At the r2SCAN meta-GGA level, CeGeO4 (I41/a) shows a V/N of 12.1 A^3/atom.
According to rev-vdW-DF2, CsAu (caesium auride) (Pm$\bar{3}$m) has a V/N of 39.7 A^3/atom. Experiment gives it a volume of 38.71 Å³/atom (diffraction).
According to r²SCAN+rVV10+SOC, TiO$_2$ (titania) (C2/m) has a V/N of 11.6 A^3/atom. Experimentally, TiO2 (P42/mnm) has a volume of 10.41 Å³/atom (diffraction).
According to vdW-DF3-opt2, brannerite-type magnesium metavanadate has a V/N of 11.1 A^3/atom. In experiments on MgV2O6 (C2/m), the volume is 11.28 Å³/atom (diffraction).
According to r²SCAN+rVV10, CsAg$_2$TcBr$_8$ (P$\bar{1}$) has a V/N of 31.4 A^3/atom.
At the r2SCAN meta-GGA level, Ta2GeC (P63/mmc) shows a V/N of 14.1 A^3/atom.
According to r²SCAN+U, In$_3$NpF$_7$ (Cm) has a V/N of 21.3 A^3/atom.
At the r²SCAN+rVV10 level, HfCl$_4$ (hafnium(IV) chloride) (P2/c) shows a V/N of 26.8 A^3/atom. In experiments on it, the volume is 27.35 Å³/atom (diffraction).